Computed values

We ran DFT (PBEsol) on GaAsO3 (R3m) and found that its static dielectric constant is 10.
We ran r2SCAN and r2SCAN+rVV10 on BaBi2SnS6 (R3) and found that its static dielectric constant is 39.
We ran r2SCAN+D3(BJ) on cubic boron nitride (under uniaxial strain of -1% in the [001] direction) and found that its static dielectric constant is 7. In experiments on unstrained BN (F-43m), the static permittivity is 7.1 (300 K, infrared reflectivity).
When Ba2CuO2F2 (I4/mmm) is calculated with r2SCAN and HSE06, the static dielectric constant is 12.
We ran r2SCAN meta-GGA on YSiF7 (P21) and found that its static dielectric constant is 6.
When wolframite-type magnesium wolframate is calculated with r2SCAN+U, the static dielectric constant is 13. Experimentally, it has a static permittivity of 18 (298 K, component eps11, 5-500 kHz).
When CaZn7O8 (P3m1) is calculated with r2SCAN meta-GGA, the static dielectric constant is 9.
When SrBi2HfO6 (R3) is calculated with r2SCAN meta-GGA, the static dielectric constant is 34.